First-principles data

| Formula | Space group | System | Method | Volume [Å3/atom] | measured |
|---|---|---|---|---|---|
| orthorhombic UMnC2 | No. 62 | - | r²SCAN | 11.8 | - |
| zinc-blende CdSe | - | at 4.5 GPa | GGA-PBEsol | 26.3 | CdSe (P63mc) at ambient pressure: volume 28.05 Å³/atom (diffraction) |